Computed values

Formula  Symmetry  System  Functional  Remark  Result  expt.
D022 VPt3  I4/mmm  -  r²SCAN+D3  -  ΔEf -0.52 eV/atom  formation enthalpy = -110 kJ/mol, or -0.284 eV/atom (direct synthesis calorimetry at 1473 K)
Ti2Mn3Si  P63/mmc  (10-10) surface, 12.2 Å film  DFT-PBEsol  -  mean nearest-neighbour (NN) spacing 2.412 angstrom; z_max − z_min of the slab's atomic positions 11.28 angstrom; smallest interatomic separation 2.021 angstrom  -
PdGeS  Pca21  -  DFT (r2SCAN)  -  convex hull distance ΔE_hull 0.0 meV/atom; atomisation energy per atom 4.14 eV/atom; crystallographic density Dx 6.77 g/cm^3  -
InSb3N2As2  P3m1  -  optB86b-vdW  doubtful: it relaxed to a cell whose proportions differ from the given one's by over 8%  ΔEf 0.39 eV/atom  -
MgHg2Zn2Te5 (100) surface  I-4m2  4.5 Å thick layer  PBEsol+D3  -  VBM depth below vacuum 5.23 eV  -
a-Hf0.7Ga0.3O1.85/GaN interface  -  -  r²SCAN with hybrid band edges  a learned potential made the glass  hole tunneling barrier 1.096 eV  -
Sm3GaC  Pm-3m  -  DFT (r2SCAN)  -  occupied C 2p band center relative to the Fermi level -1.84 eV  -
SrVH2O  I4/mcm  -  DFT (r2SCAN)  -  ⟨q_Bader⟩(Sr) 1.51 e; ⟨q_Bader⟩(V) 1.30 e; ⟨q_Bader⟩(O) -1.46 e; ⟨q_Bader⟩(H) -0.68 e  -
LaPdZn11  C2/m  -  DFT (r2SCAN)  -  CIE L* 86; colour parameter a* -2; colour coordinate b* 2; CIELAB chroma 2  -
CaBi2O6  P42/mnm  -  hybrid DFT (HSE06)  -  calculated E_gap 0.94 eV  -
CsCl-type VRu  -  -  DFT-PBEsol  -  cell volume per atom 13.1 A^3/atom  volume = 13.50 Å³/atom (diffraction)
Ti6WRu5  Immm  99Ru Mössbauer spectrum  DFT (r2SCAN)  -  mean IS (vs. metallic Ru) 0.04 mm/s  -
TaW2Mo (101) surface  Immm  Mo-terminated, with W beneath  DFT (r2SCAN)  -  work function Φ 3.64 eV  -
AmCmZr2O7  Imma  -  DFT (r2SCAN)  -  cell volume per atom 13.8 A^3/atom  -
AgVO3  Cmcm  -  hybrid DFT (HSE06)  -  calculated E_gap 2.41 eV  -
Pd2Cm2O7  Fd-3m  -  r²SCAN shifted to the HSE06 gap  -  static index of refraction (electronic only) 2.93; ε∞ 8.56; index of refraction n for 589 nm light 3.42; direct absorption onset at α = 1 μm⁻¹ 1.58 eV; calculated E_onset − Eg 0.05 eV; direct absorption onset at α = 10 μm⁻¹ 2.00 eV  -
NbZrVS6  P3m1  -  DFT (LDA)  doubtful: it includes the strain energy of another functional's geometry  ΔEf -1.24 eV/atom  -
laurionite-type Pb(OH)I  -  V_Pb  r²SCAN with HSE06 band edges  -  ZPL energy for electron capture by the -1 charge state 2.86 eV; reorganization energy for electron capture by the q = -1 defect 1.01 eV; mean phonon energy ħω for electron capture at q = -1 26 meV; lower bound to the Huang-Rhys S factor for electron capture at a centre in charge state -1 39.4; classical barrier for electron capture by multiphonon emission at a center of charge -1 0.84 eV; free-to-bound emission peak (radiative electron capture, initial q = -1) 1.84 eV  -
InBiS2  C2/m  -  DFT-PBEsol  -  minimum distance from S to its nearest neighbors 2.581 angstrom; distance from S to its farthest first-shell neighbor 2.766 angstrom  -
P4/mmm TiAlN2(001) [rock salt (100)] on Pnma BaI2(100)  -  -  r²SCAN+rVV10  this method failed a lab check: work of separation  work of separation 0.448 J/m^2  -
EuAcS2  P4/mmm  -  r²SCAN+rVV10  -  C_abs/V of a small sphere in water (400–700 nm) 25 μm²/μm³; C_abs/V of a small sphere in water (700–1350 nm) 25 μm²/μm³  -
wurtz-stannite MgCu2SiSe4  -  -  DFT (r2SCAN)  -  cell volume per atom 21.9 A^3/atom  volume = 21.98 Å³/atom (293 K, diffraction)
CsSbTe2  P21/c  -  r²SCAN+rVV10  -  ΔEf -0.64 eV/atom  -
InGa2Sb3  Cc  Sb vacancy, site 4a at 0.37 0.41 0.11, in the growth that favours it most  r²SCAN+rVV10 with HSE06 band edges  -  defect formation energy E^f for a mid-gap Fermi level 2.12 eV  -